Simulation summary

| compound | symmetry | case | functional | remark | result | observed |
|---|---|---|---|---|---|---|
| monoclinic Cs2TlSbBr6 | P2_1/c | - | r2SCAN+rVV10 | - | antimony electric field gradient (Vzz) 0.55 ×10²¹ V/m²; antimony electric field gradient (EFG) asymmetry parameter 0.77; size of the Sb NMR quadrupolar coupling CQ 7.27 MHz; highest Sb NQR frequency 2.00 MHz | - |
| cubic Co2FeAl | Fm-3m | - | DFT-r2SCAN | - | misfit strain for the best simple symmetry-preserving match to GaAs(001) 0.1 % | - |
| orthorhombic YCoGa4 | Pmma | - | DFT-r2SCAN | - | imaginary part of the dielectric constant due to interband transitions at 0.5 eV 22; imaginary part of the dielectric constant due to interband transitions at 0.75 eV 24; imaginary part of the dielectric constant due to interband transitions at 1 eV 28; imaginary part of the dielectric constant due to interband transitions at 1.25 eV 37; imaginary part of the dielectric constant due to interband transitions at 1.5 eV 44; imaginary part of the dielectric constant due to interband transitions at 2 eV 28 | - |
| orthorhombic Ba6Bi3O | Cmc2_1 | - | r2SCAN+rVV10 | - | elongation of the equilibrium crystal shape 1; Wulff shape flatness 1.07; area fraction of the dominant facet family in the Wulff shape 31 %; average surface energy γ_avg of the Wulff particle 0.44 J/m²; formation energy at a particle size of 5 nm -1.241 eV/atom; ECS sphericity 0.94 | - |
| hexagonal BaMnO3 | P-6m2 | - | r2SCAN+U | - | E above hull 0.0 meV atom⁻¹; ρ_calc 6.13 g cm⁻³ | BaMnO3 (β, hexagonal, P63/mmc): density = 6.11 g/cm³ (X-ray density) |
| NiPtIrO6 | P-31c | at 600 K | r2SCAN+U | - | a-axis lattice thermal conductivity 7.5 W/m-K; lattice thermal conductivity κl in the b direction 7.5 W/m-K; phonon thermal conductivity parallel to c 4.0 W/m-K | - |
| monoclinic Ag2HgSnS3Se | Cm | +2% uniaxial strain parallel to [010] | DFT-PBEsol | - | minimum optical phonon frequency ω_min at the Γ point (imaginary modes negative) 22.45 cm^-1 | - |
| Zr3PtAl3Si2 | P-62m | - | DFT-r2SCAN | - | imaginary part of the dielectric constant due to interband transitions at 0.5 eV 42; imaginary part of the dielectric constant due to interband transitions at 0.75 eV 36; imaginary part of the dielectric constant due to interband transitions at 1 eV 32; imaginary part of the dielectric constant due to interband transitions at 1.25 eV 26; imaginary part of the dielectric constant due to interband transitions at 1.5 eV 24; imaginary part of the dielectric constant due to interband transitions at 2 eV 25 | - |
| cubic Y6Al2N | Fm-3m | - | DFT-r2SCAN | - | NN Y–N separation 2.35 Å; NN Y–Al separation 3.40 Å | - |
| tetragonal LuTaO4 | I4_1/amd | - | N12 | - | average volume per atom 13.9 Å3/atom | LuTaO4 (P2/c): volume = 11.92 Å³/atom (diffraction) |
| monoclinic NiMnI6 | C2/m | - | r2SCAN+U+rVV10 | - | NN Ni–I separation 2.67 Å; NN Mn–I separation 2.69 Å | - |
| monoclinic MgGa2S4 | C2/c | - | DFT-r2SCAN | - | electronic part of the relative permittivity (εel) 5.15; ε_ion 4.13; refractive index (RI) 2.27; birefringence 0.078; reflectivity below the band gap 0.151; electronic polarizability 20.4 Å³ per formula unit | - |
| CaF2 | Fm-3m | - | DFT-r2SCAN | - | F 2p electron count per atom (filled states) 5.8; occupied F 2p band center relative to the valence band maximum -1.16 eV | - |
| C13H14N2O5S | P-1 | - | r2SCAN+rVV10 | - | theoretical minimum direct band gap 2.68 eV | - |
| La3NSe3 | C2/m | - | r2SCAN+rVV10 | - | NN La–N separation 2.27 Å; NN La–Se separation 2.90 Å | - |
| rhombohedral Ga | R-3m | - | HSEsol | - | theoretical E_gap 0.00 eV | Ga (Cmce): band gap = 0 eV (a metal, no gap) |
| rhombohedral ThRuH6 | R-3m | - | DFT-r2SCAN | - | hydrostatic pressure coefficient of the energy gap 3.6 meV/GPa; theoretical volumetric deformation potential of the energy gap -0.37 eV; theoretical volume deformation potential of the minimum direct band gap -0.90 eV; bulk modulus under hydrostatic loading 103 GPa | - |
| orthorhombic PN2H | P2_12_12_1 | - | DFT-r2SCAN | - | phonon free energy at 50 K 167 meV atom⁻¹; phonon free energy at 100 K 167 meV atom⁻¹; phonon free energy at 200 K 163 meV atom⁻¹; phonon free energy at 298 K 156 meV atom⁻¹; phonon free energy at 600 K 112 meV atom⁻¹; phonon free energy at 1000 K 9 meV atom⁻¹ | - |
| cubic BaSrAuAs | F-43m | - | r2SCAN+rVV10 | - | cv at 298 K 0.198 kJ/(kg K) | - |
| Sb2Se3 | P21/m | holes | r2SCAN + SOC | The undoped crystal's own electrons and holes change the coefficient by 10 μV/K or more up to 10¹⁸ per cm³ at 600 K and up to 10¹⁹ at 900 K, and the second set's often at heavier doping and lower temperature too. Those values hang on the gap, and on giving electrons and holes the same relaxation time. r2SCAN usually makes a gap too narrow. HSE06 gives these bands a gap of 0.42 eV | Seebeck coefficient S at T = 900 K and doping concentration 1e+19 cm⁻³ 169 uV/K; Seebeck coefficient S at T = 900 K and doping concentration 1e+20 cm⁻³ 149 uV/K; Seebeck coefficient S at T = 900 K and doping concentration 1e+21 cm⁻³ 102 uV/K | - |
| orthorhombic Ba2BiScO5 | Cmc2_1 | - | DFT-r2SCAN | - | ρ_calc 6.61 g cm⁻³ | - |
| RhSn2 in contact with GaN(10-10) | - | - | DFT-r2SCAN | - | interfacial energy 1.44 J/m² | - |
| monoclinic K2PbPuS4 | P2/m | - | r2SCAN+rVV10 | - | total magnetic moment per atom 0.00 μ_B/atom | - |
| body-centered cubic W(110)/tetragonal ZnSiAs2(110) junction | - | - | r2SCAN+rVV10 | this method failed a lab check: work of separation | work of separation W_sep 3.09 J/m² | - |